Calculated properties

Crystal & Symmetry & System & Functional & Result & lab value \\
\hline
hexagonal Li₁₀N₃I & P6̄m2, No. 187 & - & r2SCAN shifted to the HSE06 gap & calculated excess of the optical onset over the energy gap 0.50 eV; direct absorption edge (α = 10 μm⁻¹) 3.25 eV; absorption coefficient at 589 nm from direct transitions 0.00 per μm; photovoltaic efficiency limit of a 0.5 μm film from direct optical transitions 4.3 % & - \\
rhombohedral TiWC₂ & R3̄m, No. 166 & - & anisotropic Eliashberg theory in PBEsol & superconducting transition temperature from anisotropic Eliashberg theory 8.7 K & - \\
ZnTe & P6422 & +0.75% uniaxial strain along [0001] & WC & lowest optical phonon frequency at Γ (imaginary shown as negative) 43.70 cm^-1 & - \\
LiMgPdSn-type MnCoNiAl & - & - & r²SCAN & net spin moment 1.2 Bohr magnetons per atom & MnCoNiAl (alloy, Pm-3m): saturation moment per atom 1.175 μB (5 K, magnetisation isotherm to 50 kOe) \\
orthorhombic LiTi₂O₄ & Imma, No. 74 & - & r2SCAN+U & heat of formation -3.1 eV atom⁻¹ & - \\
monoclinic Tm₅S₇ & C2/m, No. 12 & - & r²SCAN & elastic constant C44 28.6 GPa; elastic constant C55 45.2 GPa; elastic constant C66 64.2 GPa; elastic constant C15 -6.9 GPa; elastic constant C25 -2.2 GPa; elastic constant C35 1.6 GPa & - \\
triclinic C₂₄H₂₈Cl₄N₄O₄Pt & P1̄, No. 2 & - & r2SCAN+rVV10 & atomic volume 11 Å3/atom & - \\
tetragonal Ag₂CdSnS₄(102) & I4̄2m, No. 121 & terminated by Ag₂CdSnS₄ over Ag₂CdSnS₄, from the bulk band edges & r2SCAN+rVV10 & conduction band minimum below the vacuum level 5.3 eV & - \\
trigonal B₃P₂N & P3m1, No. 156 & - & r2SCAN+SOC & heat of formation -0.3 eV atom⁻¹ & - \\
monoclinic Hf₃SnO₈ & P2, No. 3 & substitutional Pm on the Hf site (Pm_Hf), growth environment most conducive to this defect, lattice site 1c (0.5, 0.5, 0) & r2SCAN with HSE06 band edges & formation energy at the VBM for charge state +1 2.84 eV; formation energy at the VBM for charge state 0 2.78 eV; formation energy at the VBM for charge state -1 3.81 eV & - \\
orthorhombic C₄H₁₁NO₂S & Pmn2₁, No. 31 & - & r2SCAN+rVV10 & atomic volume 8 Å3/atom & volume 8.89 Å³/atom (100 K, diffraction) \\
PrOI & P4/nmm & holes & HSE & (PF/τ)_max (300 K) 23 ×10¹⁰ W/(m K² s); (PF/τ)_max (600 K) 57 ×10¹⁰ W/(m K² s); (PF/τ)_max (900 K) 84 ×10¹⁰ W/(m K² s) & - \\
Fm-3m LaTe(100) on F-43m BP(100) & - & - & r2SCAN+rVV10 & shortest interatomic distance across the interface 2.85 angstrom & - \\
Hg2ZnTe3 & Cc & - & HSE06+SOC & smallest principal value of intrinsic σ/τ at 300 K 0.00068 ×10¹⁸ per Ω m s; smallest principal value of intrinsic σ/τ at 600 K 0.067 ×10¹⁸ per Ω m s; smallest principal value of intrinsic σ/τ at 900 K 0.37 ×10¹⁸ per Ω m s & - \\
Ba2CaCoFe2F14 & C2/c & - & r2SCAN+U & atomic volume 14 Å3/atom & - \\
tetragonal Al₃B₂Sb₅ & I4̄m2, No. 119 & - & r²SCAN & heat of formation 0.1 eV atom⁻¹ & - \\
orthorhombic ZrVAl & Amm2, No. 38 & - & r²SCAN & avg. Bader charge (Zr) 1.07 e; avg. Bader charge (V) -0.35 e; avg. Bader charge (Al) -0.72 e & - \\
orthorhombic SrMgAgAl₂ & Imm2, No. 44 & - & r²SCAN & elastic constant C11 101 GPa; elastic constant C12 21.3 GPa; elastic constant C13 38.2 GPa; elastic constant C22 91.4 GPa; elastic constant C23 42.7 GPa; elastic constant C33 80.4 GPa & - \\
monoclinic Ti₈InSb₂ & C2/m, No. 12 & - & r²SCAN & bulk resistivity times mean free path along the axis where the product is largest 63.5 ×10⁻¹⁶ Ω m² & - \\
SrAuScSe3 & C2/m & - & r²SCAN & calculated min. direct gap 0.09 eV; calculated electronic band gap Eg with SOC included 0.00 eV & - \\
VCrFe2 & Cmm2 & - & r²SCAN & Cr–Fe nearest-neighbor distance 2.46 angstrom; shortest Fe–Fe bond length 2.46 angstrom; shortest V–V bond length 2.47 angstrom & - \\
monoclinic Sr₃CaPd & C2/m, No. 12 & - & r²SCAN & ħω_p 2.17 eV; RMS Fermi velocity 3.37 ×10⁵ m/s; ρλ 38.5 ×10⁻¹⁶ Ω m²; smallest principal plasma frequency 1.82 eV; largest intraband plasma frequency 2.37 eV; figure of merit ρλ along the optimal transport axis 32.8 ×10⁻¹⁶ Ω m² & - \\
Ag4GeO4 & P42/n & - & HSE & calculated min. direct gap 1.97 eV & - \\
orthorhombic La₂TiO₅ & - & conduction-band electrons & r2SCAN+SOC & 300 K Seebeck coefficient when doped to 1e+18 carriers per cubic centimeter -663 μV K⁻¹; 300 K Seebeck coefficient when doped to 1e+19 carriers per cubic centimeter -465 μV K⁻¹; 300 K Seebeck coefficient when doped to 1e+20 carriers per cubic centimeter -268 μV K⁻¹; 300 K Seebeck coefficient when doped to 1e+21 carriers per cubic centimeter -83 μV K⁻¹ & - \\